DFT results

Within PET-OMAD-S (machine-learned potential), ZnAl4As4S (space group R3m) (remark: without LO-TO splitting) is found to have a highest-frequency Γ mode without LO–TO splitting of 439 cm⁻¹.
As measured, CuGaS2 (I-42d) has a highest zone-centre phonon of 372 cm⁻¹ (chalcopyrite, Raman spectroscopy). chalcopyrite CuGaS2 (space group I-42d) was studied in PET-OMat, harmonic, on a structure that the potential relaxed and DFT didn't (remark: without LO-TO splitting), where its highest-frequency Γ mode without LO–TO splitting equals 343 cm⁻¹.